First-principles data

Q: What does hybrid DFT (HSE06) give for BeZn2SeTe2 (space group P3m1)?
A: The computed smallest direct gap is 1.830 eV and the hole mass (harmonic mean over directions) is 0.283 m_e.

Task: estimate the r²SCAN+SOC result for C16H26B2N2O8 (space group P1, triclinic).
Answer: valence spin splitting 0.00 meV and conduction spin splitting 0.00 meV

Task: estimate the r²SCAN+rVV10 result for Ti3Sn5S12 (space group Pm, monoclinic).
Answer: bulk over shear modulus 1.65, longitudinal sound speed 3.88 km/s, transverse sound speed 2.25 km/s, mean sound speed 2.50 km/s, Debye temperature 265 K and minimum lattice thermal conductivity 0.59 W/(m K)

Task: estimate the r²SCAN+rVV10 result for K4AuICl2 (space group P2/m, monoclinic).
Answer: hole mass (along b) 0.84 m_e and hole mass (along a) 3.0 m_e

Q: What does hybrid DFT (HSE06) give for MoP2 (space group C2/m, monoclinic)?
A: The bulk modulus is 204 GPa.
As measured, MoP2 (Cmc21) has a bulk modulus of 238 GPa (equation-of-state fit to compression data).

Task: estimate the r²SCAN+SOC result for Mg3Sn2O7 (space group Cmc2_1, orthorhombic).
Answer: valence spin splitting 3 meV and conduction spin splitting 0.00 meV

Task: estimate the DFT (r2SCAN) result for TiIr6Zn5 (space group Cmmm, orthorhombic).
Answer: permittivity at 633 nm (ε1) 5.1 and permittivity at 633 nm (ε2) 15

Q: What does r²SCAN+rVV10 give for Ca2CeThAs4 (space group P2/m, monoclinic)?
A: The formation energy is -1.55 eV per atom.

Q: What does r²SCAN+rVV10 with HSE06 band edges give for the Al3Sc(111)–SrF2(111) (fluorite type) interface?
A: The electron barrier is 2.35 eV.

Q: What does r²SCAN+rVV10 give for Ta2VS6 (space group Cm)?
A: The shear modulus is 31.2 GPa, the Young's modulus is 77.3 GPa, the Poisson ratio is 0.24, the density is 5.82 g/cm³, the hydrostatic bulk modulus is 35.8 GPa and the universal anisotropy index is 5.5.

Q: What does r²SCAN+rVV10 give for Cu2GaAlTe4 (space group I-42m, tetragonal)?
A: The hole mass (in the ab plane) is 0.42 m_e and the hole mass (along c) is 0.51 m_e.

Task: estimate the hybrid DFT (HSE06) result for InUF6 (space group Fm-3m, cubic).
Answer: computed band gap 3.14 eV

Q: What does DFT (r2SCAN) give for UNi2Si2 (space group I4/mmm, tetragonal)?
A: The electrons per atom (filled shells, Si 3p) is 2.9 and the band centre from the Fermi level (filled shells, Si 3p) is -3.70 eV.

Task: estimate the PET-OMat-S (machine-learned potential) result for BaMgZn2 (space group R3m) (-1% uniaxial strain along [0001]).
Answer: volume 28.0 Å³ per atom

Q: What does DFT (r2SCAN) give for BaCu2GaAl2 (space group Cmcm, orthorhombic)?
A: The quadrupole coupling size (Cu) is 8.83 MHz, the highest NQR line (Cu) is 4.63 MHz, the field gradient Vzz (Ga) is -3.88 ×10²¹ V/m², the field gradient's asymmetry (Ga) is 0.35, the quadrupole coupling size (Ga) is 16.0 MHz and the highest NQR line (Ga) is 8.18 MHz.

Task: estimate the DFT (r2SCAN) result for the (010) face of TiCu3 (space group Pmmn, orthorhombic) (outermost layer half a layer of Cu, subsurface TiCu).
Answer: tensile surface stress averaged over directions 0.8 N/m

Task: estimate the DFT (r2SCAN) result for Sr2Ni5Zn12 (space group R-3m, rhombohedral).
Answer: states at the Fermi level per eV per atom of its element (Sr 4d) 0.73, states at the Fermi level per eV per atom of its element (Ni 3d) 0.68 and states at the Fermi level per eV per atom of its element (Zn 3d) 0.010

Q: What does r²SCAN+rVV10 give for InGa2Te2Se (space group Cm, monoclinic)?
A: The computed band gap is 1.20 eV.

Task: estimate the SCAN result for Nb.
Answer: isotropic Poisson's ratio 0.460, elastic constant C11 248 GPa, elastic constant C12 142 GPa and elastic constant C13 142 GPa
In experiments on it, the Poisson's ratio is 0.38 (bcc, 293 K), the C11 is 246.5 GPa (bcc) and the C12 is 134.5 GPa (bcc, single crystal, 300 K).

Task: estimate the v2-sregTM result for a Ni dopant on a Ge site in A15 Mo3Ge (space group Pm-3n, cubic) (25% Ni doping).
Answer: density of states within about 0.4 eV of the Fermi level 0.587 states/eV per atom

Task: estimate the DFT (r2SCAN) result for Zr4ZnC2 (space group Cmcm, orthorhombic).
Answer: resistivity times mean free path along worst axis 34.6 ×10⁻¹⁶ Ω m²

Q: What does r²SCAN+rVV10 give for a-Se65Ge35 (remark: a learned potential made the glass)?
A: The electronic dielectric constant is 6.52 and the static dielectric constant is 9.72.

Q: What does r²SCAN+rVV10 give for PbS (space group Cmcm, orthorhombic) (external pressure of 4 GPa)?
A: The onset of strong absorption (10 per μm) is 1.961 eV, the reflectance at 589 nm is 44.70 %, the refractive index at 589 nm is 4.907, the refractive index at 193 nm is 1.267 and the extinction coefficient at 193 nm is 2.123.
When PbS (Fm-3m) at ambient pressure is measured, the refractive index is 4.29 (at 619.9 nm).

Q: What does DFT (r2SCAN) give for Ca3Cu2Zn2Si4 (space group Immm, orthorhombic)?
A: The permittivity at 633 nm (ε1) is 6.7 and the permittivity at 633 nm (ε2) is 15.

Q: What does r²SCAN+rVV10 with HSE06 band edges give for the Ta(110)–SiC(110) (zinc blende structure) interface?
A: The electron barrier is 0.53 eV.
Experiment gives Ta on SiC (4H) a Schottky barrier for electrons of 1.1 eV (film, (0001) face, n-type, I-V).

Q: What does r²SCAN+U and HSE06 give for Sr4CrRuO8 (space group Cmmm, orthorhombic)?
A: The electronic permittivity is 5.10, the ionic permittivity is 11.3, the refractive index is 2.26, the birefringence is 0.235, the reflectance below the gap is 0.149 and the electronic polarisability is 25.9 Å³ per formula unit.

Q: What does DFT (r2SCAN) give for ZrNi2Ge3 (space group I4/mmm, tetragonal)?
A: The resistivity times mean free path along worst axis is 50.7 ×10⁻¹⁶ Ω m².

Task: estimate the r²SCAN+rVV10 result for Bi3InS6 (space group R3m, rhombohedral).
Answer: bulk over shear modulus 2.18, longitudinal sound speed 3.07 km/s, transverse sound speed 1.64 km/s, mean sound speed 1.83 km/s, Debye temperature 186 K and minimum lattice thermal conductivity 0.41 W/(m K)

Q: What does r²SCAN+rVV10 give for C16H16BrNO2 (space group P-1, triclinic)?
A: The nearest neighbours (C–H) is 1.08 Å, the nearest neighbours (C–C) is 1.33 Å, the nearest neighbours (C–O) is 1.37 Å, the nearest neighbours (C–N) is 1.45 Å and the nearest neighbours (C–Br) is 1.99 Å.

Task: estimate the r²SCAN+SOC result for holes in BaAgInSe3 (space group P2_1/m, monoclinic) (remark: The undoped crystal's own electrons and holes change the coefficient by 10 μV/K or more up to 10¹⁸ per cm³ at 900 K, and the second set's often at heavier doping and lower temperature too. Those values hang on the gap, and on giving electrons and holes the same relaxation time. r2SCAN usually makes a gap too narrow. HSE06 gives these bands a gap of 1.30 eV).
Answer: Seebeck coefficient at 300 K (doping 1e+18 per cm³) 539 μV/K, Seebeck coefficient at 300 K (doping 1e+19 per cm³) 343 μV/K, Seebeck coefficient at 300 K (doping 1e+20 per cm³) 162 μV/K and Seebeck coefficient at 300 K (doping 1e+21 per cm³) 20 μV/K

Q: What does r²SCAN+rVV10 give for DyMg2S3 (space group P-3m1, trigonal)?
A: The formation energy is -1.84 eV per atom.

Task: estimate the DFT (r2SCAN) result for Rh3Ir (space group P4/mmm, tetragonal).
Answer: plasma frequency 9.06 eV, rms Fermi velocity 6.24 ×10⁵ m/s, resistivity times mean free path 3.97 ×10⁻¹⁶ Ω m², lowest plasma frequency 8.79 eV, highest plasma frequency 9.19 eV and resistivity times mean free path along best axis 3.85 ×10⁻¹⁶ Ω m²